First-principles data

- B-tantala: r2SCAN specific heat c at room temperature 0.295 J/g·K
- Ag2Se (Pnma): r2SCAN+rVV10 volume 20 Å^3/atom [expt.: Ag2Se (P212121): volume = 19.86 Å³/atom (290 K, diffraction)]
- Li₂GeF₆ (lithium hexafluorogermanate) (R3): PBEsol theoretical density 3.410 g/cm3, mean nearest-neighbor separation 1.854 Å, unit cell dimension a 4.992 Å, cell parameter along the c axis 13.57 Å, average of the 6 shortest interatomic distances from the Ge site 1.819 Å
- C₂₀H₁₂Cd₃N₂O₁₂ (P1̄): r2SCAN+rVV10 nearest-neighbour N–H distance 1.02 Å, nearest-neighbour H–C distance 1.08 Å, nearest-neighbour C–O distance 1.26 Å, C–C nearest-neighbor distance 1.39 Å, nearest-neighbour Cd–O distance 2.25 Å
- Ca₂InRhO₆ (calcium indium rhodium oxide) (P2₁/c), (001) slab, O termination above O, InRh, O, O and O, from the bulk band edges: HSE06 VBM depth below vacuum 6.6 eV
- intermetallic Ni₂CuGa (P4/mmm): r2SCAN ⟨q_Bader⟩(Ni) -0.19 e, ⟨q_Bader⟩(Cu) -0.04 e, ⟨q_Bader⟩(Ga) 0.41 e
- CsRb2Tl3Br6 (C2/m): HSE06 calculated Eg^dir 4.10 eV, calculated band gap in the presence of spin-orbit coupling 3.77 eV, calculated min. direct gap (incl. SOC) 3.88 eV
- ScFeCoB2 (I-4m2): r2SCAN volume-normalised absorption cross-section of a small spherical particle in water over 400–700 nm 15 μm²/μm³, volume-normalised absorption cross-section of a small spherical particle in water over 700–1350 nm 4.5 μm²/μm³
- intermetallic Pt₂ZnGa₂ (P4/mbm), (100) slab, 10.4 Å slab: PBEsol work function 4.9 eV
- Ac₆PuO₁₂ (actinium plutonium oxide) (R3̄): r2SCAN shifted to the HSE06 gap refractive index at 589 nm (E ⊥ c) 2.05, refractive index n in the crystallographic c direction at λ = 589 nm 2.01
- β-lithium gallate, gap: G0W0, wavelength: 589, thickness: 500: G₀W₀@r2SCAN calculated Eg (G0W0, target gap for shifting the spectrum) 6.20 eV [expt.: optical gap = 5.6 eV (at an unstated temperature, on a sample made by ion exchange)]
- W₂VS₃Se₃ (Cm), +3% biaxial strain in (100), no Poisson relaxation: LDA density of states within about 0.2 eV of the Fermi energy 0.366 states/eV per atom
- non-crystalline Zn₀.₃₄In₀.₃Zr₀.₂₅Ga₀.₁₁O₁.₄₅₅: r2SCAN+rVV10 (remark: a learned potential made the glass; this method failed its lab check; its conductivities tend to be low) vibrational thermal conductivity at 100 K in the Allen–Feldman model 0.467 W m⁻¹ K⁻¹, vibrational thermal conductivity at 150 K in the Allen–Feldman model 0.623 W m⁻¹ K⁻¹, vibrational thermal conductivity at 200 K in the Allen–Feldman model 0.730 W m⁻¹ K⁻¹, vibrational thermal conductivity at 250 K in the Allen–Feldman model 0.803 W m⁻¹ K⁻¹, vibrational thermal conductivity at 400 K in the Allen–Feldman model 0.913 W m⁻¹ K⁻¹, vibrational thermal conductivity at 500 K in the Allen–Feldman model 0.946 W m⁻¹ K⁻¹
- CaYInBr₆ (calcium yttrium indium bromide) (P3̄1c): r2SCAN+rVV10 shifted to the HSE06 gap refractive index n (λ → ∞) 1.91, optical dielectric constant 3.63, index of refraction at 589 nm 1.97, long-wavelength birefringence 0.006, Δn at 589 nm 0.004, Abbe number 18
- Hf₀.₇₅Ti₀.₂₅O₂ (P2₁/c), chemically disordered alloy: HSE06 calculated band gap in the presence of spin-orbit coupling 4.41 eV
- CsMn(SeO₄)₂ (C2/m): r2SCAN paramagnetic Curie temperature θp -82 K
- CN (Pnnm): HSE06 volume 6 Å^3/atom
- GaSbO4 (Cmmm), (100) surface: r2SCAN surface formation energy 0.6 J/m²
- PbSe₂ (lead diselenide) (C2/m): r2SCAN+rVV10 theoretical density 6.74 g/cm3
- Al6NAsSb4 (C2), Te substituting for Sb (site 1 of 4), 6.25% Te: PBEsol density of states within about 0.4 eV of the Fermi energy 0.126 states/eV per atom
- BiMnO3 (C2/c): r2SCAN+U site-resolved spin magnetic moment of Mn 3.42 μB [expt.: BiMnO3 (monoclinic perovskite, C2): ordered moment = 3.2 μB (for Mn, 20 K, neutron powder diffraction)]
- ordered InSeBr₀.₅I₀.₅ (Cm): PET-OMat-S+D3(BJ) (machine-learned potential) bulk modulus B 17 GPa
- intermetallic ScTiRu₂ (Fm3̄m): r2SCAN modulus of rigidity (G) 85.2 GPa, Young modulus 222 GPa, lateral contraction ratio ν 0.31, theoretical density 8.03 g/cm3, bulk modulus (K) 191 GPa, universal anisotropy factor AU 0.58
- intermetallic Pt₂Sn (I4/mmm), (111) slab: r2SCAN surface formation energy 1.2 J/m²
- BaGd₂Se₄ (barium gadolinium selenide) (Pnma): r2SCAN+rVV10 calculated Eg^dir 1.67 eV
- Ga3Zr on amorphous HfO2: r2SCAN with HSE06 band edges (remark: a learned potential made the glass; doubtful) p-SBH 4.093 eV
- Ti7Bi4 (C2/m): r2SCAN ⟨q_Bader⟩(Ti) 0.81 e, ⟨q_Bader⟩(Bi) -1.41 e
- ordered Cd₀.₅Zn₀.₅S (Pmc2₁): r2SCAN elastic tensor component C11 98.9 GPa, elastic tensor component C12 53.5 GPa, elastic tensor component C13 43.6 GPa, elastic tensor component C22 104 GPa, elastic tensor component C23 48.4 GPa, elastic tensor component C33 120 GPa
- intermetallic MnAu₆Cd₂ (C2/m): LDA (remark: not the ground state; doubtful: it includes the strain energy of another functional's geometry) E_form -0.1 eV/atom
- BaCa2(PO4)2 (R-3): r2SCAN ⟨V_Bader⟩(Ba) 21.4 Å^3, ⟨V_Bader⟩(Ca) 12.0 Å^3, ⟨V_Bader⟩(P) 2.8 Å^3, ⟨V_Bader⟩(O) 14.0 Å^3
- LaYCuSi₃ (lanthanum yttrium copper silicide) (Fmmm), (111) slab, CuSi termination above LaY: r2SCAN surface formation energy 1.3 J/m²
- ZrSe₃ (zirconium triselenide) (P2₁/m), ε_biax = -1.5% in the (001) plane: SCAN+rVV10 volume 24 Å^3/atom [expt.: unstrained ZrSe3 (P21/m): volume = 23.74 Å³/atom (diffraction)]